First-principles data

Compound  Symmetry  Theory  Remark  Result  lab value
SrLaTi<sub>2</sub>O<sub>5</sub>N  Pc  HSEsol  -  calculated least direct gap 2.78 eV; density 5.90 g/cm³; energy above competing phases 12 meV/atom  -
cesium iodate  R3m  HSE06, corrected for spin-orbit coupling  -  calculated least direct gap 4.37 eV  band gap 4.2 eV (powder)
Cs2KMg2F7  I4/mmm  HSE06  -  calculated least direct gap 8.84 eV; calculated band gap with spin-orbit coupling 8.60 eV  -
NdAlH6  R-3m  HSE06  4f levels left out  calculated least direct gap 3.78 eV  -
Rb<sub>2</sub>PaIr<sub>3</sub>O<sub>12</sub>  R-3m  HSE06  -  calculated least direct gap 0.73 eV  -
AuPSe  Pca2<sub>1</sub>  HSE06  -  calculated least direct gap 1.11 eV; calculated band gap with spin-orbit coupling 0.72 eV; calculated least direct gap with spin-orbit coupling 1.13 eV  -
defect chalcopyrite mercury thiogallate  -  HSE06  -  calculated least direct gap 2.66 eV; calculated band gap with spin-orbit coupling 2.63 eV; calculated least direct gap with spin-orbit coupling 2.63 eV  smallest direct gap 2.84 eV (thiogallate, 300 K, optical), band gap 2.79 eV (thiogallate, 300 K, indirect, optical)
K<sub>2</sub>CaSnS<sub>4</sub>  I-42m  HSE06  -  calculated least direct gap 3.63 eV; calculated band gap with spin-orbit coupling 3.59 eV; calculated least direct gap with spin-orbit coupling 3.59 eV  -
RbCeS<sub>2</sub>Cl  P2<sub>1</sub>/m  HSE06  -  calculated least direct gap 2.44 eV; calculated band gap with spin-orbit coupling 2.17 eV  -
ordered Mg<sub>0.75</sub>Zn<sub>0.25</sub>Se  Pmn2<sub>1</sub>  HSE06  -  calculated least direct gap 3.31 eV; density 3.69 g/cm³; energy above competing phases 8 meV/atom  -
Rb<sub>2</sub>Np<sub>3</sub>ZrO<sub>12</sub>  R-3m  HSE06  -  calculated least direct gap 3.51 eV  -
silver tellurate  C2/m  HSE06  -  calculated least direct gap 1.58 eV; calculated band gap with spin-orbit coupling 0.68 eV; calculated least direct gap with spin-orbit coupling 1.54 eV  -
Ti<sub>4</sub>OS<sub>8</sub>Cl<sub>6</sub>  C2/c  HSE06  -  calculated least direct gap 2.73 eV; calculated band gap with spin-orbit coupling 2.68 eV  -
Li<sub>6</sub>MnFe(CO<sub>3</sub>)<sub>2</sub>(PO<sub>4</sub>)<sub>2</sub>  Pm  HSE06  -  calculated least direct gap 4.33 eV  -
NaCr<sub>5</sub>Se<sub>8</sub>  C2/m  HSE06  -  calculated least direct gap 1.08 eV  -
Au2Sb2TeSe  P-1  HSE06  -  calculated least direct gap 0.57 eV  -